UCuGa (P63/mmc) was studied in r²SCAN, where its Ga quadrupolar coupling magnitude equals 11.2 MHz and its highest NQR transition frequency for Ga equals 5.60 MHz.
RbSrZnCl5 (C2/c) was studied in r2SCAN+rVV10, where its distance to the convex hull equals 56 meV/atom, its cohesive energy of the solid equals 3.56 eV atom⁻¹ and its density ρ equals 2.75 g cm⁻³.
SrCaCu2 (Amm2) was studied in vdW-DF-cx, where its density of states within about 0.2 eV of the Fermi energy equals 0.558 states/eV per atom and its Fermi velocity averaged over the Fermi surface equals 5.114 10⁵ m/s.
LaIr2B2C (I4/mmm) was studied in r²SCAN, where its average net Bader charge per La atom equals 1.74 e, its average net Bader charge per Ir atom equals -0.59 e, its average net Bader charge per B atom equals 0.85 e and its average net Bader charge per C atom equals -2.25 e.
Within HSE06, SnB4S7(2 1 0) (Pmn21) (terminated by S over BS and S, from the bulk band edges) is found to have a surface EA of 3.13 eV.
C22H2F10O2Se3 (P-1) was studied in rVV10 (remark: without LO-TO splitting), where its highest Γ-point phonon frequency equals 3129 cm⁻¹.
NiAu2ScO6 (C2/c) was studied in r2SCAN+U, where its net magnetization equals 0.10 μB per atom.
a crystalline Zr3Ta electrode on amorphous zirconia, with 4.5 interfacial O atoms per nm² was studied in r2SCAN with HSE06 band edges (remark: a learned potential made the glass; doubtful), where its hole barrier height equals 4.169 eV.
BaMg2PtZn (I4mm) was studied in r²SCAN, where its ρλ along the worst axis equals 18.9 ×10⁻¹⁶ Ω m².
Ca2Al3C4 (C2/m) was studied in r²SCAN, where its density ρ equals 2.90 g cm⁻³, its E_compound − E_competing phases equals 44 meV/atom and its cohesive energy of the solid equals 5.34 eV atom⁻¹.
Within MACE-MPA-0 (machine-learned potential), Y2Se2Te (P-3m1) is found to have an atomic volume of 29.3 Å3/atom.
Y8C3OSe4 (R-3m) was studied in r²SCAN, where its ρλ along the worst axis equals 32.1 ×10⁻¹⁶ Ω m².
Sn3SSe5 (R3) (+3.6% [1-100]/[11-20] shear strain) was studied in GW (G0W0 from HSE06), where its calculated bandgap energy equals 1.47 eV. As measured, unstrained Sn3SSe5 (alloy, P-3m1) has an optical gap of 1.41 eV (300 K, piezoreflectance).
MgB2C2 (Cmce) was studied in HSE06 with spin–orbit coupling, where its thermoelectric power of the undoped crystal parallel to the a axis at 900 K equals -297 μV/K, its b-axis Seebeck coefficient α_b (undoped, T = 900 K) equals 308 μV/K and its Seebeck coefficient along c at zero doping and T = 900 K equals -71 μV/K.
Within PET-OMat-S (machine-learned potential), ordered GeSe0.8Te0.2 (Immm) is found to have a lowest zone-center optical phonon frequency (negative if imaginary) of -107.5 cm⁻¹.
Within r2SCAN with HSE06 band edges, a vacancy on the O sublattice in Fr2ZrW3O12 (C2) (4c site (0.13, 0.69, 0.69), most favorable growth conditions for this defect) (remark: further charges may be stable) is found to have a defect formation energy E^f for a mid-gap Fermi level of -1.30 eV.
SrYNi2P2 (P63/mmc) was studied in r²SCAN, where its principal component of the electric field gradient at the strontium site equals -5.61 ×10²¹ V/m², its EFG asymmetry (Sr) equals 0.00, its Sr quadrupolar coupling magnitude equals 41.4 MHz, its highest NQR transition frequency for Sr equals 6.89 MHz, its principal component of the electric field gradient at the yttrium site equals -1.91 ×10²¹ V/m² and its EFG asymmetry (Y) equals 0.00.
Within PET-OMAD-S (machine-learned potential), CsPSSe2 (Immm) is found to have an E_form of -0.60 eV atom⁻¹.
CuSc5S8 (F-43m) was studied in HSE06, where its calculated bandgap energy equals 2.10 eV.
CaSnSe2 (P4/mmm) was studied in r2SCAN+rVV10, where its solar absorptance α_s (opaque) equals 55 %, its visible light transmittance of a 10 nm film equals 24 %, its hyperbolic window width equals 0.00 eV and its average interband contribution to Im(ε) in the 800–2500 nm range equals 9.6.
Li on the Zn site in LiZn(CO3)(OH) (Pmn21) (in the growth limit that most favours this defect) was studied in r2SCAN with HSE06 band edges (remark: further charges may be stable), where its defect formation energy E^f for a mid-gap Fermi level equals 0.45 eV.
Within r2SCAN+U+rVV10, FeThBr6 (C2/c) is found to have a minimum Fe–Br interatomic distance of 2.64 Å and a minimum Th–Br interatomic distance of 2.83 Å.
TaAs2(0 1 0) (C2/m) (8.4-Å-thick slab) was studied in GGA-PBEsol, where its calculated bandgap energy equals 0.00 eV.
Within r²SCAN, ScAu8Ga2 (C2/m) is found to have an E_form of -0.29 eV atom⁻¹.